First-principles data

Task: estimate the r²SCAN result for MnCu8Zn2 (space group P-1, #2).
Answer: d ln μ/d ln V of the magnetic moment μ 0.36 and B 142 GPa

Task: estimate the r²SCAN result for Sc4Mg2Hf (space group Cmmm, #65).
Answer: d ln μ/d ln V of the magnetic moment μ 1.05 and B 50.6 GPa

Q: What does r²SCAN give for HoFeGe2 (space group P2_1/m, #11) (remark: 4f moments left out)?
A: The d ln μ/d ln V of the magnetic moment μ is 1.92 and the B is 94.1 GPa.

Task: estimate the r²SCAN result for La5Rh (space group C2/m, #12).
Answer: d ln μ/d ln V of the magnetic moment μ 2.78 and B 25.0 GPa

Q: What does r²SCAN give for Y2Ni (space group C2/m)?
A: The d ln μ/d ln V of the magnetic moment μ is -2.43 and the B is 51.7 GPa.

Task: estimate the r²SCAN result for Y8Se (space group P-62m, #189).
Answer: d ln μ/d ln V of the magnetic moment μ 2.12 and B 44.9 GPa

Q: What does r²SCAN give for PdIrF6 (space group R-3, #148)?
A: The d ln μ/d ln V of the magnetic moment μ is 0.32 and the B is 37.1 GPa.

Task: estimate the r²SCAN result for Y7Ni2S2 (space group Imm2, #44).
Answer: d ln μ/d ln V of the magnetic moment μ 1.45 and B 59.7 GPa

Q: What does r²SCAN give for Tb2FeGa8 (space group P4/mmm, #123) (remark: 4f moments left out)?
A: The d ln μ/d ln V of the magnetic moment μ is 1.61 and the B is 79.9 GPa.

Q: What does r2SCAN+rVV10 give for 1T-VSe2 (space group P-3m1)?
A: The d ln μ/d ln V of the magnetic moment μ is 0.49.

Task: estimate the r2SCAN+U result for LuFe2O4 (space group C2/m, #12).
Answer: d ln μ/d ln V of the magnetic moment μ 0.07 and B 167 GPa
In the lab, it shows a bulk modulus of 132 GPa (powder, 298 K, synchrotron XRD in a diamond anvil cell).

Q: What does r²SCAN give for TbFe6Ga6 (space group Immm) (remark: 4f moments left out)?
A: The d ln μ/d ln V of the magnetic moment μ is 1.15 and the B is 122 GPa.